With r²SCAN+D4, we obtain for rhombohedral ThOHF (R-3m) an effective mass of electrons of 6.12 m_0.
Calculations on monoclinic Cu₇Ge₃ (C2/m) with DFT (r2SCAN) yield an elastic stiffness constant C46 of -4.3 GPa.
Calculations on tetragonal ordered HfRhCuIn₀.₅Al₀.₅ (P-4m2) with DFT (r2SCAN) yield a G-modulus of 49.3 GPa, a Young's modulus of elasticity of 135 GPa, a transverse contraction ratio of 0.36, a mass density of 10.9 g/cm^3, a bulk modulus under hydrostatic loading of 166 GPa and an A_U of 1.0.
Calculations on cubic perovskite silver metaniobate with GW (G0W0 from r²SCAN) yield a calculated band gap E_g of 2.70 eV. As measured, AgNbO3 (phase not stated) has a band gap of 2.8 eV (approximate).
Calculations on interstitial C in zinc-blende InP (F-43m) with r²SCAN+rVV10 with HSE06 band edges yield an unpaired-spin count for q = +2 of 0.00 and an unpaired-spin count for q = 0 of 2.
Calculations on tetragonal MgAl₂SiN₄ (I-42m) with r²SCAN shifted to the HSE06 gap yield a long-wavelength index of refraction of 2.01, a high-frequency dielectric constant ε_∞ of 4.03, a refractive index at a wavelength of 589 nm of 2.04, an optical anisotropy Δn in the long-wavelength limit of 0.028, a birefringence value (Δn) at λ = 589 nm of 0.032 and an Abbe number of 40.
With r²SCAN+SOC, we obtain for PtSeS (P3m1) a SOC-corrected r2SCAN band gap of 0.26 eV.
Calculations on monoclinic CoNiPd (C2/m) with DFT (r2SCAN) yield an elastic stiffness constant C11 of 274 GPa, an elastic stiffness constant C12 of 146 GPa, an elastic stiffness constant C13 of 171 GPa, an elastic stiffness constant C22 of 365 GPa, an elastic stiffness constant C23 of 107 GPa and an elastic stiffness constant C33 of 324 GPa.
Calculations on orthorhombic Rb₂KVS₄ (Pmmn) with r²SCAN+rVV10 yield an E_hull of 56 meV per atom, an E_coh per atom of 3.82 eV/atom and a mass density of 2.70 g/cm^3.
Calculations on monoclinic C₁₆H₆F₄N₂O₂ (P2₁/c) with PET-OMat-S+D3(BJ) (machine-learned potential) yield a mean atomic volume of 10.5 Å3/atom. As measured, it has a volume of 10.29 Å³/atom (100 K, diffraction).
With DFT (r2SCAN), we obtain for tetragonal ScMg₂Ga₃ (P4/mmm) a magnetization M of 0.00 μB/atom.
With r²SCAN+U and HSE06, we obtain for monoclinic MgCoO₂ (P2₁/m) a band center of the strongest IR absorption of 393 cm-1, an integrated molar absorption coefficient of the strongest IR band of 548 km/mol, a summed IR intensity ΣI_IR of 2392 km/mol and a highest polar LO phonon frequency of 671 cm-1.
With DFT (r2SCAN), we obtain for orthorhombic Ca₇Rh₂₀B₁₄ (Fmmm) a bulk modulus B of 196 GPa.
Calculations on a 2D sheet of rhombohedral CaMgP₂Se₆ (R3) (1-layer) with rVV10 yield a harmonic mean of the directional hole effective masses of 0.785 m_0.
With r²SCAN shifted to the HSE06 gap, we obtain for orthorhombic Ca₂PtO₄ (Cmmm) a n (E ∥ a, λ = 589 nm) of 1.95, a refractive index for 589 nm light polarised parallel to the b-axis of 2.05 and a refractive index along the c axis at 589 nm of 2.22.
With TM, we obtain for tetragonal Mg₄CuGa (I422) a N(E) within ~0.4 eV of E_F of 0.373 states/eV per atom.